First-principles data

formula & space group & case & method & V/N [Å^3/atom] & observed \\
\hline
ordered Sn$_{0.5}$Si$_{0.5}$S$_{2}$ & I$\bar{4}$ & - & hybrid DFT (HSE06) & 25.8 & - \\
AuKSe$_{2}$Zn & Cmme & - & r2SCAN+D3(BJ) & 26.0 & - \\
rock-salt BrK & - & - & SCAN+rVV10 & 34.9 & volume = 35.69 Å³/atom (diffraction) \\
AlLa$_{2}$Pd$_{4}$Sn & P$\bar{3}$m1 & - & DFT (r2SCAN) & 21.5 & - \\
Ba4Mg4As3PO2 & Amm2 & - & SevenNet-l3i5 (machine-learned potential) & 24.5 & - \\
LiMg$_{5}$ & P$\bar{6}$2m & - & LAK & 21.8 & - \\
As$_{3}$NbOSr$_{3}$ & Pnma & - & r2SCAN+rVV10 & 27.6 & - \\
BaP$_{3}$Zn$_{3}$ & Pm$\bar{3}$n & - & DFT (r2SCAN) & 21.4 & - \\
ordered AuIn$_{0.5}$Ga$_{0.5}$ & C2/m & - & DFT (r2SCAN) & 20.9 & - \\
rock-salt BrNa & Fm$\bar{3}$m & +2% uniaxial strain along [110] & DFT (r2SCAN) & 26.3 & unstrained BrNa (Fm-3m): volume = 26.64 Å³/atom (diffraction) \\
CoGeHYb & P4/nmm & - & DFT (r2SCAN) & 13.8 & - \\
Al4PAs2Sb & I-42m & +2% uniaxial strain along [100] & PET-OMat-S (machine-learned potential) & 24.5 & - \\
Hf2TiS2Se4 & P3m1 & - & rVV10 & 23.7 & - \\
FeO$_{8}$RbS$_{2}$ & C2/m & - & r2SCAN+U & 14.5 & - \\
Cu2GdO2PrS2 & P4mm, No. 99 & - & DFT (r2SCAN) & 16.1 & - \\
Co$_{5}$CuPt$_{2}$ & Cmmm & - & MACE-MPA-0 (machine-learned potential) & 12.4 & - \\